Calculations on MnTe (F-43m) with HSE06 (remark: not the ground state) yield a largest on-site spin moment of 4.514 Bohr magnetons. Experimentally, MnTe (NiAs type, P63/mmc) has an ordered moment of 5 μB (for Mn).

Calculations on CuS<sub>2</sub>O<sub>7</sub> (P-1) with B3PW91 yield a largest on-site spin moment of 0.797 Bohr magnetons.

Calculations on Rb2LiCrI6 (P-3m1) with AM05+U+SOC yield a largest on-site spin moment of 3.378 Bohr magnetons and a maximum magnitude of the site-projected orbital moment of 0.078 Bohr magnetons.

Calculations on ReTe2 (P-6m2) (on the lattice of WTe2) with HSEsol (remark: doubtful) yield a largest on-site spin moment of 1.126 Bohr magnetons.

Calculations on Sr<sub>2</sub>MnZnO<sub>2</sub>SeS (P3m1) with SOGGA yield a largest on-site spin moment of 4.250 Bohr magnetons.

Calculations on Mn<sub>2</sub>As<sub>2</sub>O<sub>7</sub> (C2/m) with PBEsol+SOC (remark: not the ground state) yield a largest on-site spin moment of 4.462 Bohr magnetons and a maximum magnitude of the site-projected orbital moment of 0.001 Bohr magnetons.

Calculations on RhSeSO8 (Cm) with HLE16 yield a largest on-site spin moment of 0.549 Bohr magnetons.

Calculations on defect chalcopyrite MnGa<sub>2</sub>Se<sub>4</sub> (+1% [001] uniaxial strain, lateral dimensions fixed) with PBEsol yield a largest on-site spin moment of 4.066 Bohr magnetons, an optical transition energy (median) of 4.372 eV, a strain energy per atom of 0.280 meV/atom and a σ<sub>uniaxial</sub> (tensile > 0) of 0.583 GPa. In the lab, unstrained MnGa2Se4 (I-4) shows an ordered moment of 4.8 μB (for Mn, neutron powder diffraction at 4.2 and 3 K).

Calculations on InCrGaF<sub>6</sub> (C2) with r2SCAN+rVV10 yield a largest on-site spin moment of 3.331 Bohr magnetons.

With HSE06, we obtain for TiMoTaO6 (P-31c) (-3% uniaxial strain along [11-20]) a largest on-site spin moment of 2.504 Bohr magnetons.

With LDA, we obtain for a neutral Zn vacancy (site 1 of 4) in Zn4S3Te (R3m) (32-atom cell) a largest on-site spin moment of 0.000 Bohr magnetons.

Calculations on AgMnO2 (C2/m) (+1% biaxial strain in the (100) plane) with r²SCAN (remark: not the ground state) yield a largest on-site spin moment of 3.490 Bohr magnetons, a strain energy per atom of 1.564 meV/atom and a mean in-plane stress (negative in compression) of 2.002 GPa.